First-principles data

Rb<sub>2</sub>Y<sub>3</sub>BO<sub>4</sub>N<sub>2</sub> (space group R-3m) by an estimate of Ce³⁺'s light (PBEsol ΔSCF and a learned potential's force constants, scaled to measurement) -> estimated energy of Ce³⁺'s 5d-4f emission 2.16 eV
monoclinic Ca<sub>3</sub>SiO<sub>5</sub> (space group Cm) by an estimate of Ce³⁺'s light (r2SCAN+U ΔSCF and a learned potential's force constants, scaled to measurement) (remark: in a strongly distorted host) -> estimated energy of Ce³⁺'s 5d-4f emission 2.52 eV
Sr<sub>2</sub>Zr<sub>7</sub>O<sub>16</sub> (space group R-3) by an estimate of Ce³⁺'s light (r2SCAN+U ΔSCF and a learned potential's force constants, scaled to measurement) -> estimated energy of Ce³⁺'s 5d-4f emission 2.95 eV
CaGe<sub>4</sub>O<sub>9</sub> (space group C2) by an estimate of Ce³⁺'s light (PBEsol ΔSCF and a learned potential's force constants, scaled to measurement) -> estimated energy of Ce³⁺'s 5d-4f emission 3.25 eV